Computed values

triclinic AmAt2Se2 (P-1) was studied in r2SCAN+rVV10, where its heat of formation equals -0.8 eV/atom. tetragonal Ga5HfMn2 (I4/mmm) was studied in DFT (r2SCAN), where its heat of formation equals -0.3 eV/atom. Within PET-OMAD-S (machine-learned potential), tetragonal Ag2SiSnSr (I4mm) is found to have a heat of formation of -0.4 eV/atom. Within DFT (r2SCAN), monoclinic CuInS3Ti (P2_1/m) is found to have a heat of formation of -0.9 eV/atom. triclinic C12H21N2NaS (P-1) was studied in r2SCAN+rVV10, where its heat of formation equals -0.1 eV/atom. Experimentally, Cr2FeO4 (Fd-3m) has a formation enthalpy of -1444.7 kJ/mol, or -2.139 eV/atom (chromite, 298 K). spinel Cr2FeO4 was studied in DFT-PBE, where its heat of formation equals -1.7 eV/atom. cubic Cr11Si5 (Pm-3m) was studied in MACE-MPA-0 (machine-learned potential), where its heat of formation equals -0.2 eV/atom. Measurements on AgSTl (Pnma) find a formation enthalpy of -72.91 kJ/mol (298 K, EMF). Within DFT (r2SCAN), orthorhombic AgSTl (Pnma) is found to have a heat of formation of -0.3 eV/atom.